DFT results

When NaFe(SO$_4$)F·2H$_2$O in P2$_1$/m is calculated with r²SCAN+U and HSE06, the electronic part of the relative permittivity (ε$_{el}$) is 2.32, the lattice contribution to the static dielectric constant is 5.23, the real part of the refractive index is 1.52, the optical anisotropy Δn is 0.039, the below-gap reflectance is 0.043 and the electronic polarizability volume is 10.2 Å³ per formula unit.
Experiment gives unstrained SiO2 (phase not stated) an electronic permittivity of 2.3 (square of refractive index). Experiment gives unstrained SiO2 (tridymite, Cc) a refractive index of 1.47 (at 589 nm, average over directions). When silica (SiO$_2$) in Cc ((010)-plane biaxial strain: -0.8%) is calculated with r²SCAN, the wavenumber of the lowest-lying optical phonon at the Brillouin zone centre (negative if imaginary) is 46.28 1/cm, the mean clamped-ion dielectric constant is 2.161 and the static refractive index n(0) averaged over directions is 1.470.
When CsRb$_2$Ag$_2$GaSeS$_3$ in P2$_1$/c (temperature: 300) is calculated with Boltzmann equation in r²SCAN, the mean relative phonon linewidth at room temperature (BTE, r2SCAN) is 8.95 %.
We ran HSE06 + spin-orbit coupling on electrons in SrSnO3 in R-3c and found that its thermoelectric power (TEP) at room temperature with doping of 1e+18 per cubic centimetre is -349 uV/K, its thermoelectric power (TEP) at room temperature with doping of 1e+19 per cubic centimetre is -164 uV/K and its thermoelectric power (TEP) at room temperature with doping of 1e+20 per cubic centimetre is -46 uV/K.
We ran r²SCAN on the strontium manganese germanide SrMn$_2$Ge in P6$_3$/mmc and found that its magnetic moment per atom is 0.0 Bohr magnetons per atom.
When AmTiSbO$_6$ in P312 is calculated with r²SCAN, the number of 5s electrons per antimony atom in filled states is 0.7, the occupied Sb 5s band centre relative to the VBM is -9.25 eV, the number of 5p electrons per antimony atom in filled states is 1.0, the occupied Sb 5p band centre relative to the VBM is -6.26 eV, the number of 2p electrons per oxygen atom in filled states is 4.9 and the occupied O 2p band centre relative to the VBM is -3.98 eV.
When the Li-Mn-Ga compound Li$_3$MnGa$_4$ in I4/mmm is calculated with r²SCAN, the magnetic moment per atom is 0.0 Bohr magnetons per atom.
We ran DD-RSH-CAM on the Zr$_{\mathrm{Pr}}$ defect in sodium praseodymium telluride NaPrTe$_2$ in Fd$\bar{3}$m (remark: further charges may be stable; 4f levels left out) and found that its transition level ε(1+/0) measured from the VBM is 1.44 eV and its transition level ε(1+/0) measured down from the CBM is 0.42 eV.
We ran r²SCAN on tetragonal germanium phosphide and found that its λ$_{ep}$ is 0.36, its share of the total EPC constant due to the three lowest-frequency phonon branches is 46 %, its superconducting critical temperature T$_c$ is 0.16 K, its anisotropic superconducting transition temperature is 0.23 K, its critical temperature T$_c$ estimated with McMillan's equation is 0.18 K and its Allen-Dynes superconducting critical temperature is 0.19 K.
We ran r²SCAN on the plutonium nickel silicide PuNi$_2$Si$_2$ in I4/mmm and found that its ρλ along the worst axis is 15.8 ×10⁻¹⁶ Ω m².
We ran r²SCAN+rVV10 on the Ca-In-Bi compound Ca$_2$InBi$_5$ in I4/mmm (remark: metallic, and in good metals electrons carry most of the heat) and found that its Pugh's ductility index (B/G) is 4.77, its compressional wave velocity is 2.66 km/s, its transverse wave speed c$_T$ is 1.08 km/s, its mean sound velocity v$_m$ is 1.22 km/s, its Debye temperature θ$_D$ is 117 K and its minimal lattice thermal conductivity (k$_{min}$) is 0.28 W/m·K.
We ran r²SCAN+rVV10 with HSE06 band edges on the V$_{\mathrm{Ba}}$ defect in hexagonal antiperovskite Ba$_3$SbN in P6$_3$/mmc (in the growth regime where the defect forms most readily) and found that its E$_{form}$ (E$_F$ at midgap) is 1.28 eV.
When the cesium potassium sodium bromide Cs$_2$K$_3$NaBr$_6$ in C2/m is calculated with r²SCAN+rVV10, the CBM effective mass is 0.39 mₑ.
When Sr$_6$Si$_2$NF in Fm$\bar{3}$m is calculated with r²SCAN+rVV10, the K$_0$ is 46 GPa.
When the cesium copper manganese bromide Cs$_2$CuMnBr$_6$ in P4/nmm is calculated with r²SCAN+U+rVV10, the number of 5p electrons per cesium atom in filled states is 6.0, the occupied Cs 5p band centre relative to the VBM is -7.09 eV, the number of 3d electrons per copper atom in filled states is 9.5, the occupied Cu 3d band centre relative to the VBM is -2.21 eV, the number of 3d electrons per manganese atom in filled states is 5.2 and the occupied Mn 3d band centre relative to the VBM is -3.89 eV.
Measurements on CdSe (P63mc) at ambient pressure find a volume of 28.05 Å³/atom (diffraction). When wurtzite CdSe in P63mc (at 4 GPa) is calculated with PBEsol+D3, the volume is 26 Å^3/atom.
We ran r²SCAN on the barium cobalt phosphide BaCo$_2$P$_2$ in I4/mmm and found that its DOS(E$_F$) is 0.48 per eV per atom.
Measurements on Al4C3 (R-3m) find a density of 2.99 g/cm³ (theoretical density) and a bulk modulus of 233 GPa. When rhombohedral aluminum carbide is calculated with r²SCAN, the shear modulus is 124 GPa, the E is 300 GPa, the Poisson ratio (ν) is 0.21, the ρ is 2.98 g/cm³, the bulk modulus is 171 GPa and the universal elastic anisotropy index is 0.20.
We ran AMSET (on r²SCAN's bands) on the bismuth magnesium oxide Bi$_2$MgO$_4$ in C2/m and found that its photodiode electron mobility μ$_n$ is 36.2 cm²/(V s) and its hole drift mobility in the photodiode is 5.9 cm²/(V s).
We ran r²SCAN on OsRu3Se8 in R-3 and found that its volume is 18 Å^3/atom.
When scheelite-type bismuth arsenate is calculated with r²SCAN, the wavenumber of the lowest-lying optical phonon at the Brillouin zone centre (negative if imaginary) is 77.29 1/cm.
As measured, FeRh (Pm-3m) has a volume of 13.41 Å³/atom (diffraction). When CsCl-type iron rhodium is calculated with r²SCAN, the volume is 13 Å^3/atom.
When C$_5$H$_4$N$_2$O$_5$Pb in P2$_1$/c is calculated with r²SCAN+rVV10, the elastic stiffness constant C$_{11}$ is 79.7 GPa, the elastic stiffness constant C$_{12}$ is 18.9 GPa, the elastic stiffness constant C$_{13}$ is 20.4 GPa, the elastic stiffness constant C$_{22}$ is 47.7 GPa, the elastic stiffness constant C$_{23}$ is 17.4 GPa and the elastic stiffness constant C$_{33}$ is 29.4 GPa.
We ran G0W0@r²SCAN on triclinic perovskite bismuth nickelate (start: r²SCAN) and found that its exchange splitting of the conduction band minimum from G0W0 on top of r2SCAN is 0.08 eV and its valence band edge spin splitting (G0W0 on r2SCAN) is 0.09 eV.